{"formula": "half-Heusler MgCuBi", "sg": "F-43m, No. 216", "xc": "LDA", "electronic density of states near the Fermi level (within about 0.2 eV) [states/eV per atom]": 0.185, "⟨v_F⟩ [10⁵ m/s]": 7.962}
{"formula": "MnPtNi6", "sg": "P4/mmm", "xc": "optB88-vdW", "electronic density of states near the Fermi level (within about 0.2 eV) [states/eV per atom]": 1.566, "spin polarization near the Fermi level [%]": -35.78, "maximum site-projected spin moment [μB]": 3.211}
{"formula": "cubic hafnium", "sg": "Fm-3m, No. 225", "xc": "optB88-vdW", "electronic density of states near the Fermi level (within about 0.2 eV) [states/eV per atom]": 1.471, "⟨v_F⟩ [10⁵ m/s]": 4.697, "Voigt–Reuss–Hill shear modulus [GPa]": 45.85, "aggregate Young's modulus Y (VRH) [GPa]": 120.3, "elastic constant C11 [GPa]": 144.6, "elastic constant C12 [GPa]": 87.56, "lab value": "Hf (P63/mmc): shear modulus = 56 GPa (293 K); Hf (hcp, P63/mmc): Young's modulus = 138 GPa (294 K)"}
{"formula": "fcc iridium", "case": "biaxially strained by +3% in the (001) plane", "xc": "r²SCAN", "electronic density of states near the Fermi level (within about 0.2 eV) [states/eV per atom]": 0.940, "⟨v_F⟩ [10⁵ m/s]": 7.735, "direction-averaged Drude plasma frequency [eV]": 10.41, "Drude plasma frequency for light polarized in the basal plane [eV]": 10.53, "unscreened plasma frequency along c [eV]": 10.16, "(ρλ)_avg over directions [10⁻¹⁶ Ω m²]": 3.809, "lab value": "Ir (Fm-3m): product of resistivity and mean free path = 3.8 10⁻¹⁶ Ω m² (film, 295 K, by Fuchs' model, Fuchs-Sondheimer fit of resistivity against thickness)"}
{"formula": "rhombohedral Ge2Ga2Te5", "sg": "R3m, No. 160", "case": "biaxially strained by +1.5% in the (0001) plane", "xc": "rev-vdW-DF2", "electronic density of states near the Fermi level (within about 0.2 eV) [states/eV per atom]": 0.301, "E_strain [meV per atom]": 2.907, "average of the two in-plane principal stresses (tension taken as positive) [GPa]": 1.198}
{"formula": "orthorhombic Hf4CN3", "sg": "Cmmm, No. 65", "case": "+1% (001) biaxial strain, out-of-plane dimension fixed", "xc": "PBE", "electronic density of states near the Fermi level (within about 0.2 eV) [states/eV per atom]": 0.278, "E_strain [meV per atom]": 4.512, "average of the two in-plane principal stresses (tension taken as positive) [GPa]": 5.872}
{"formula": "WRu2Al", "sg": "Fm-3m", "case": "on the lattice of NbRu2Al", "xc": "r²SCAN", "electronic density of states near the Fermi level (within about 0.2 eV) [states/eV per atom]": 1.313, "⟨v_F⟩ [10⁵ m/s]": 2.190}
{"formula": "rock-salt lanthanum phosphide", "sg": "Fm-3m, No. 225", "xc": "LDA", "electronic density of states near the Fermi level (within about 0.2 eV) [states/eV per atom]": 0.139, "Voigt–Reuss–Hill shear modulus [GPa]": 47.69, "aggregate Young's modulus Y (VRH) [GPa]": 119.8, "elastic constant C11 [GPa]": 191.8, "elastic constant C12 [GPa]": 27.16, "elastic constant C44 [GPa]": 32.54}
{"formula": "hexagonal ordered Sn0.5Ge0.5", "sg": "P6_3/mmc, No. 194", "xc": "PBE", "remark": "doubtful", "electronic density of states near the Fermi level (within about 0.2 eV) [states/eV per atom]": 0.492}
{"formula": "orthorhombic RuCoPtNi", "sg": "Pmmm, No. 47", "case": "lattice fixed to that of FeCoPtNi", "xc": "PBEsol", "electronic density of states near the Fermi level (within about 0.2 eV) [states/eV per atom]": 1.519, "⟨v_F⟩ [10⁵ m/s]": 2.873, "spin polarization near the Fermi level [%]": -11.17, "maximum site-projected spin moment [μB]": 1.313}
{"formula": "rhombohedral PtCoO2", "sg": "R-3m, No. 166", "case": "biaxially strained by +1.5% in the (0001) plane", "xc": "PBE", "electronic density of states near the Fermi level (within about 0.2 eV) [states/eV per atom]": 0.157, "⟨v_F⟩ [10⁵ m/s]": 6.529}
{"formula": "Rb", "sg": "Im-3m", "case": "+2.4% biaxial strain in the (111) plane", "xc": "PBEsol", "electronic density of states near the Fermi level (within about 0.2 eV) [states/eV per atom]": 0.892, "⟨v_F⟩ [10⁵ m/s]": 7.362, "direction-averaged Drude plasma frequency [eV]": 3.759, "Drude plasma frequency for light polarized in the basal plane [eV]": 3.759, "unscreened plasma frequency along c [eV]": 3.760, "(ρλ)_avg over directions [10⁻¹⁶ Ω m²]": 25.41, "lab value": "unstrained Rb (Im-3m): plasma energy = 3.65 eV (from optical plasma edge, core polarisation neglected)"}
{"formula": "tetragonal Th2BiN2", "sg": "I4/mmm, No. 139", "case": "under 1 GPa pressure", "xc": "optB86b-vdW", "electronic density of states near the Fermi level (within about 0.2 eV) [states/eV per atom]": 0.179}
{"formula": "orthorhombic titanium monosilicide", "sg": "Cmmm, No. 65", "xc": "PW91", "electronic density of states near the Fermi level (within about 0.2 eV) [states/eV per atom]": 0.593}
{"formula": "CuGaS2", "sg": "P3m1", "xc": "PBE", "electronic density of states near the Fermi level (within about 0.2 eV) [states/eV per atom]": 0.128, "ΔE (vs. I-42d phase) [meV per atom]": 97.54}
{"formula": "indium(III) telluride", "case": "two-dimensional (2D) nanosheet, parallel bilayer, Te-on-In stacking", "xc": "PBE+D3(BJ)", "electronic density of states near the Fermi level (within about 0.2 eV) [states/eV per atom]": 0.523, "binding energy per unit area between the two layers [J/m^2]": 0.358}
{"formula": "D022 TiAl3", "sg": "I4/mmm", "case": "+1.6% uniaxial strain along [001], other dimensions held", "xc": "r²SCAN", "electronic density of states near the Fermi level (within about 0.2 eV) [states/eV per atom]": 0.389, "⟨v_F⟩ [10⁵ m/s]": 5.189, "direction-averaged Drude plasma frequency [eV]": 4.452, "Drude plasma frequency for light polarized in the basal plane [eV]": 4.615, "unscreened plasma frequency along c [eV]": 4.106, "(ρλ)_avg over directions [10⁻¹⁶ Ω m²]": 14.51}
{"formula": "hexagonal Zr2HfC", "sg": "P6_3/mmc, No. 194", "xc": "RPBE", "electronic density of states near the Fermi level (within about 0.2 eV) [states/eV per atom]": 0.518}
{"formula": "Ti2CGa", "sg": "P63/mmc", "case": "on the lattice of Ti2CSn", "xc": "PBE", "electronic density of states near the Fermi level (within about 0.2 eV) [states/eV per atom]": 0.352}
{"formula": "Heusler TiRu2Al", "xc": "LDA", "electronic density of states near the Fermi level (within about 0.2 eV) [states/eV per atom]": 0.876, "⟨v_F⟩ [10⁵ m/s]": 3.449}
{"formula": "titanium diselenide", "case": "two-dimensional (2D) nanosheet, two monolayers in the same orientation, selenium above selenium", "xc": "r²SCAN", "electronic density of states near the Fermi level (within about 0.2 eV) [states/eV per atom]": 0.254}
{"formula": "tetragonal TiTaC2", "sg": "P4/mmm, No. 123", "xc": "PBE", "electronic density of states near the Fermi level (within about 0.2 eV) [states/eV per atom]": 0.295, "⟨v_F⟩ [10⁵ m/s]": 6.975}
{"formula": "trigonal AlWCO", "sg": "P3m1, No. 156", "xc": "PBE", "electronic density of states near the Fermi level (within about 0.2 eV) [states/eV per atom]": 0.442, "⟨v_F⟩ [10⁵ m/s]": 3.107}
{"formula": "chromium antimony trisulfide", "case": "two-dimensional (2D) nanosheet, isotropic in-plane strain of +1.2%", "xc": "PBEsol", "electronic density of states near the Fermi level (within about 0.2 eV) [states/eV per atom]": 0.481, "spin polarization near the Fermi level [%]": 91.85, "maximum site-projected spin moment [μB]": 2.728, "E_strain [meV per atom]": 1.067, "mean normal membrane stress (tension positive) [N/m]": 0.781}
{"formula": "orthorhombic Au4In3Sn", "sg": "Pmm2, No. 25", "case": "-1.2% strain applied along the [001] axis", "xc": "PBE+D3", "electronic density of states near the Fermi level (within about 0.2 eV) [states/eV per atom]": 0.322}
{"formula": "monoclinic FeCoNi2B4", "sg": "Pm, No. 6", "xc": "r²SCAN", "electronic density of states near the Fermi level (within about 0.2 eV) [states/eV per atom]": 0.362}
{"formula": "trigonal AuCoAs2", "sg": "P-3m1, No. 164", "case": "(11-20) surface, d_slab = 3.8 Å", "xc": "PBE", "electronic density of states near the Fermi level (within about 0.2 eV) [states/eV per atom]": 0.531}
{"formula": "Sr2NbTiO6", "sg": "P4/mmm", "case": "+2% uniaxial strain along [001], other dimensions held", "xc": "r2SCAN+SOC", "electronic density of states near the Fermi level (within about 0.2 eV) [states/eV per atom]": 0.211}
{"formula": "tetragonal Pb2ZrNbO6", "sg": "P4mm, No. 99", "case": "biaxially strained by -1.2% in the (001) plane", "xc": "r2SCAN+rVV10", "electronic density of states near the Fermi level (within about 0.2 eV) [states/eV per atom]": 0.262}
{"formula": "rhombohedral Ta2Mo3", "sg": "R-3m, No. 166", "xc": "PBE", "electronic density of states near the Fermi level (within about 0.2 eV) [states/eV per atom]": 0.479}
{"formula": "antiperovskite MgCNi3", "case": "under 12 GPa pressure", "xc": "PBEsol", "electronic density of states near the Fermi level (within about 0.2 eV) [states/eV per atom]": 0.839, "direction-averaged Drude plasma frequency [eV]": 3.523, "(ρλ)_avg over directions [10⁻¹⁶ Ω m²]": 10.45, "lab value": "MgCNi3 (Pm-3m) at ambient pressure: plasma energy = 2.11 eV (polycrystal, 300 K, Drude-Lorentz fit to infrared conductivity)"}
{"formula": "tetragonal TiIrAl", "sg": "I4mm, No. 107", "xc": "PBEsol", "electronic density of states near the Fermi level (within about 0.2 eV) [states/eV per atom]": 0.852, "⟨v_F⟩ [10⁵ m/s]": 2.374, "Voigt–Reuss–Hill shear modulus [GPa]": 80.34, "aggregate Young's modulus Y (VRH) [GPa]": 209.3, "elastic constant C11 [GPa]": 315.3, "elastic constant C12 [GPa]": 100.5}